Na2Sb2C2O4F6 in No. 15 | r2SCAN | volume: 14 Å³ per atom; vs experiment: volume 13.81 Å³/atom (diffraction)
alpha-FeBiO3 | PBEsol+U | largest longitudinal e: 4.01 C/m² | largest longitudinal d: 48.0 pC/N | largest shear d: 91.0 pC/N | size of hydrostatic d: 22.5 pC/N | largest longitudinal g: 82.3 mV m/N | largest thickness coupling k2: 22.3 %
AgAuNiRhMg4 in No. 156, 3 + 3 superlattice | PET-OMat-S (machine-learned potential) | bulk modulus: 85 GPa
AlWS4 in No. 65, +3.6% shear strain between [100] and [001] | HSE06 (remark: without LO-TO splitting) | highest zone-center phonon: 462 cm⁻¹